DFT results

Calculations on Y2GaSn5 [P4/mmm] (element: Y) with a learned potential, harmonic, at constant volume, without any electrons' part, on a structure that the potential relaxed and DFT didn't yield a harmonic heat capacity at 298 K by a learned potential of 195.2 J/(mol K).
Calculations on V₂IrC [R3m] with r2SCAN yield a convex hull distance ΔE_hull of 28 meV/atom, a cohesive energy E_c of 6.62 eV/atom, a DOS at the Fermi level of 0.43 per eV per atom, a γ_bare of 4.00 mJ/(mol K²), a theoretical density of 11.16 g/cc and a formation energy E_f calculated with spin–orbit coupling (SOC) of -0.604 eV/atom.
Calculations on YHfIr₂ [P4/mmm] with r2SCAN yield a convex hull distance ΔE_hull of 5 meV/atom, a cohesive energy E_c of 7.14 eV/atom, a DOS at the Fermi level of 0.54 per eV per atom, a γ_bare of 5.12 mJ/(mol K²), a theoretical density of 14.47 g/cc and a formation energy E_f calculated with spin–orbit coupling (SOC) of -0.945 eV/atom.
Calculations on Zr3AuZn2 [P4/mmm] with r2SCAN yield a convex hull distance ΔE_hull of 48 meV/atom, a cohesive energy E_c of 4.27 eV/atom, a DOS at the Fermi level of 0.72 per eV per atom, a γ_bare of 10.26 mJ/(mol K²), a theoretical density of 8.82 g/cc and a formation energy E_f calculated with spin–orbit coupling (SOC) of -0.378 eV/atom.
Calculations on IrNb₄S₈ [P6₃/mmc] with r2SCAN yield a convex hull distance ΔE_hull of 0.0 meV/atom, a cohesive energy E_c of 5.52 eV/atom, a DOS at the Fermi level of 0.23 per eV per atom, a γ_bare of 7.2 mJ/(mol K²), a theoretical density of 5.90 g/cc and a formation energy E_f calculated with spin–orbit coupling (SOC) of -1.179 eV/atom.
With r2SCAN, we obtain for MgInAl₂ [P4mm] a convex hull distance ΔE_hull of 119 meV/atom, a cohesive energy E_c of 2.77 eV/atom, a DOS at the Fermi level of 0.39 per eV per atom, a γ_bare of 3.64 mJ/(mol K²) and a theoretical density of 4.09 g/cc.
Calculations on ScTiRu₂ [Fm3̄m] with r2SCAN yield a convex hull distance ΔE_hull of 23 meV/atom, a cohesive energy E_c of 6.03 eV/atom, a DOS at the Fermi level of 0.50 per eV per atom, a γ_bare of 4.68 mJ/(mol K²) and a theoretical density of 8.03 g/cc.
Calculations on CaAg₂Ga₅ [Immm] with r2SCAN yield a convex hull distance ΔE_hull of 90 meV/atom, a cohesive energy E_c of 2.93 eV/atom, a DOS at the Fermi level of 0.25 per eV per atom, a γ_bare of 4.64 mJ/(mol K²) and a theoretical density of 6.48 g/cc.
With PET-OMAD-S (machine-learned potential), we obtain for PtCu₂Al [P4/mmm] a softest optical mode frequency at q = 0 (negative if unstable) of 127.5 cm-1, an average linear thermal expansion coefficient at 300 K of 11.96 ppm/°C, a mode-averaged Grüneisen parameter at T = 300 K of 2.053, a C_p(300 K) of 95.32 J/(mol K) and an entropy S at T = 298.15 K of 129.80 J/(mol K).
Calculations on La₂Pd₃Zn₄Ga [P4̄m2] with r2SCAN yield a convex hull distance ΔE_hull of 51 meV/atom, a cohesive energy E_c of 3.52 eV/atom, a DOS at the Fermi level of 0.53 per eV per atom, a γ_bare of 12.6 mJ/(mol K²) and a theoretical density of 7.93 g/cc.
Calculations on Ti10Ni9Sb10 [P1] with r2SCAN yield a convex hull distance ΔE_hull of 53 meV/atom, a cohesive energy E_c of 4.50 eV/atom, a DOS at the Fermi level of 0.66 per eV per atom, a γ_bare of 45.2 mJ/(mol K²), a theoretical density of 7.25 g/cc and a formation energy E_f calculated with spin–orbit coupling (SOC) of -0.557 eV/atom.
With r2SCAN, we obtain for BaIn₃ [Cmcm] a convex hull distance ΔE_hull of 74 meV/atom, a cohesive energy E_c of 2.80 eV/atom, a DOS at the Fermi level of 0.38 per eV per atom, a γ_bare of 3.56 mJ/(mol K²) and a theoretical density of 6.46 g/cc.
Calculations on Sr₃Au₂Zn [Pnma] with r2SCAN yield a convex hull distance ΔE_hull of 4 meV/atom, a cohesive energy E_c of 2.90 eV/atom, a DOS at the Fermi level of 0.56 per eV per atom, a γ_bare of 7.92 mJ/(mol K²), a theoretical density of 6.58 g/cc and a formation energy E_f calculated with spin–orbit coupling (SOC) of -0.627 eV/atom.
Calculations on NbCu₂Al [P6₃/mmc] with PBEsol+DMFT yield a γ_el of 3.112 mJ/(mol K²).
With r2SCAN+rVV10, we obtain for Ba₆Te₃SeS₂ [C2/m] a heat capacity at constant volume (50 K) of 163 J/(mol K), a heat capacity at constant volume (100 K) of 250 J/(mol K), a heat capacity at constant volume (200 K) of 286 J/(mol K), a heat capacity at constant volume (298 K) of 293 J/(mol K), a heat capacity at constant volume (600 K) of 298 J/(mol K) and a heat capacity at constant volume (1000 K) of 299 J/(mol K).
Calculations on WMoSi₃C₅ [R3m] with PBEsol+DMFT yield a γ_el of 7.13 mJ/(mol K²).
With r2SCAN, we obtain for La3Rh4Ge4 [I-43m] a convex hull distance ΔE_hull of 101 meV/atom, a cohesive energy E_c of 5.35 eV/atom, a DOS at the Fermi level of 0.77 per eV per atom, a γ_bare of 19.8 mJ/(mol K²) and a theoretical density of 8.20 g/cc. When La3Rh4Ge4 (U3Ni4Si4 type, Immm) is measured, the density is 8.32 g/cm³.
With r2SCAN+rVV10, we obtain for Y₄AuTe₂Se [P2/m] a convex hull distance ΔE_hull of 23 meV/atom, a cohesive energy E_c of 5.15 eV/atom, a DOS at the Fermi level of 0.56 per eV per atom, a γ_bare of 10.64 mJ/(mol K²), a theoretical density of 6.80 g/cc and a formation energy E_f calculated with spin–orbit coupling (SOC) of -1.552 eV/atom.
With r2SCAN, harmonic, we obtain for ordered CdTe₀.₅Se₀.₅ [I4̄2d] an upper edge divided by lower edge of the lowest-frequency gap in the r2SCAN phonon spectrum (set to 1 without a gap) of 1.05, a zero-point energy E_ZP from r2SCAN phonons of 20.5 meV/atom and a lattice vibrational entropy (r2SCAN, T = 298 K) of 91.0 J/(mol K).
Calculations on a thin film exposing the (001) face of Fe₄Zn₃ (film thickness ~10 Å, {100}-oriented with respect to the parent cubic axes) with PBEsol+DMFT yield a γ_el of 65.072 mJ/(mol K²).
Calculations on CdSb₂ [I4₁22] with PBEsol yield a softest optical mode frequency at q = 0 (negative if unstable) of 31.22 cm-1, an average linear thermal expansion coefficient at 300 K of 6.903 ppm/°C, a mode-averaged Grüneisen parameter at T = 300 K of 0.547, a C_p(300 K) of 73.44 J/(mol K) and an entropy S at T = 298.15 K of 143.43 J/(mol K).
With r2SCAN, we obtain for LaVO4 [I41/a] (started as I41/a) a softest optical mode frequency at q = 0 (negative if unstable) of 106.3 cm-1, an average linear thermal expansion coefficient at 300 K of 6.960 ppm/°C, a mode-averaged Grüneisen parameter at T = 300 K of 1.228, a C_p(300 K) of 114.12 J/(mol K) and an entropy S at T = 298.15 K of 122.52 J/(mol K). In the lab, LaVO4 (P21/c) shows a linear thermal expansion coefficient of 9.74 10⁻⁶/K (303 to 1173 K, high-temperature powder XRD).
With PBEsol+DMFT, we obtain for BaYTi₂O₆ [P4/mmm] a γ_el of 11.46 mJ/(mol K²).
With PBEsol+DMFT, we obtain for Ta₄CrW₃N₄ [I4mm] ((001) plane strained biaxially by -1.5%) (remark: doubtful: the k-mesh, or the interpolation on it, may be too coarse) a γ_el of 11.33 mJ/(mol K²).